Computed values

rVV10 run on celestine (O4SSr) finished: V/N = 13 Å3/atom; vs experimental value: volume 12.78 Å³/atom (diffraction)
DFT (PBEsol) run on FeLu3MnO14Sb3 (R-3m, rhombohedral), at the lattice parameters of La3MnFeSb3O14 finished: electronic density of states near the Fermi level (within about 0.4 eV) = 0.240 states/eV per atom, spin polarization around the Fermi energy = -28.51 %, largest atomic spin magnetic moment = 4.433 μ_B
r²SCAN+rVV10 run on rocksalt InSb finished: E_form = -0.1 eV per atom; vs experimental value: InSb (F-43m): formation enthalpy -30.5 kJ/mol, or -0.158 eV/atom
r²SCAN+rVV10 run on hexagonal Co(0001) on top of fcc Cu(111) finished: W_sep = 4.06 J/m2, minimum interfacial distance = 2.52 angstrom, contact potential across the interface = 0.02 eV
r²SCAN+rVV10 run on FH4In (C2/c, monoclinic) finished: calculated band gap = 0.0 eV
r2SCAN meta-GGA run on layered antiperovskite Br3Li7O2 (I4/mmm, tetragonal) (remark: without LO-TO splitting) finished: highest Γ-point phonon frequency = 597 cm⁻¹
r²SCAN+rVV10 run on BaAgP (P213) finished: principal EFG component Vzz at the Ba site = 3.59 ×10²¹ V/m², asymmetry parameter η of the Ba EFG tensor = 0.00, magnitude of CQ(Ba) = 20.5 MHz, highest ν_NQR(Ba) = 10.2 MHz, principal EFG component Vzz at the Ag site = 23.1 ×10²¹ V/m², asymmetry parameter η of the Ag EFG tensor = 0.00
r2SCAN meta-GGA run on Ir9Sc2Ta (P4/mmm, tetragonal) finished: principal EFG component Vzz at the Sc site = 0.42 ×10²¹ V/m², asymmetry parameter η of the Sc EFG tensor = 0.00, magnitude of CQ(Sc) = 2.26 MHz, highest ν_NQR(Sc) = 0.484 MHz, principal EFG component Vzz at the Ta site = -3.27 ×10²¹ V/m², asymmetry parameter η of the Ta EFG tensor = 0.00